Simulation summary

Fr4CrS4 [No. 137] | r2SCAN+rVV10 | magnetization M 0.00 Bohr magnetons per atom
C5H6AgNO3 [No. 4] | r2SCAN+rVV10 shifted to the HSE06 gap | zero-frequency electronic refractive index 1.71 | high-frequency dielectric constant 2.92 | refractive index at 589 nm 1.73 | optical birefringence (λ → ∞) 0.103 | birefringence value (Δn) at λ = 589 nm 0.110 | Abbe no. 42
Pt3Si2 [No. 63] | GGA-PBEsol | compression modulus 223 GPa
RbCu2VS4 [Ama2], on the r2SCAN structure | mTASK | calculated energy band gap 1.56 eV; vs measured: band gap 1.45 eV (optical measurement)
MnCo2InC [No. 123] | r²SCAN | compression modulus 139 GPa
Co12P7 [No. 174] | r²SCAN | magnetization M 0.00 Bohr magnetons per atom
Zr3SiO8 [No. 121], missing O atom (v_{O}), 8i site at (0.2, 0.2, 0.42) | DD-RSH-CAM | (2+/0) level relative to the valence band maximum 4.85 eV | (2+/0) level's depth below the conduction band minimum 1.89 eV | (0/-) level relative to the valence band maximum 5.84 eV | (0/-) level's depth below the conduction band minimum 0.91 eV | (-/2-) level relative to the valence band maximum 6.50 eV | (-/2-) level's depth below the conduction band minimum 0.24 eV
LaPt2B [No. 180] | PBEsol + SOC | highest phonon energy ħω_max 80 meV